Computed values

| crystal | symmetry | case | method | incompressibility [GPa] | expt. |
|---|---|---|---|---|---|
| Mn<sub>2</sub>CoRh<sub>9</sub> | P4/mmm, tetragonal | - | DFT (r2SCAN) | 226 | - |
| 3R-NbS<sub>2</sub> | - | - | r2SCAN+rVV10 | 51 | bulk modulus 57 GPa (3-layer polytype, powder X-ray diffraction in a diamond anvil cell to 14 GPa) |
| MgV2O6 | P-1 | - | DFT (r2SCAN) | 90 | - |
| Sc2MgIr2Sb2 | R-3m | - | DFT (r2SCAN) | 89 | - |
| Ba<sub>2</sub>CuSe<sub>3</sub> | Immm, orthorhombic | - | hybrid DFT (HSE06) | 41 | - |
| Ir4Si5 | P21/m | - | DFT (r2SCAN) | 218 | - |
| BaAu<sub>2</sub>SiTe<sub>4</sub> | I222, orthorhombic | - | r2SCAN+rVV10 | 28 | - |
| CdAl<sub>4</sub>As<sub>4</sub>S | R3m, rhombohedral | - | DFT (r2SCAN) | 73 | - |
| Au<sub>2</sub>In<sub>2</sub>BiSb | P-4m2, tetragonal | - | hybrid DFT (HSE06) | 71 | - |
| NaLiTa<sub>2</sub>S<sub>4</sub> | P-3m1, trigonal | - | DFT (PBEsol) | 90 | - |
| Ni<sub>2</sub>Pd<sub>2</sub>Au | Pmmn, orthorhombic | 2/2 superlattice | EAM (force field) | 159 | - |
| K2PtF6 | P-3m1 | - | DFT (r2SCAN) | 34 | - |
| Zr3RhPt2Zn2Al | Amm2 | - | DFT (r2SCAN) | 159 | - |
| Mn<sub>3</sub>RhSi | P2<sub>1</sub>3, cubic | - | DFT (r2SCAN) | 133 | - |
| AlIn3AsBi3 | Pmm2 | - | SevenNet-l3i5 (machine-learned potential) | 41 | - |
| LaAl<sub>3</sub>Ge<sub>3</sub> | R-3, rhombohedral | - | DFT (r2SCAN) | 64 | - |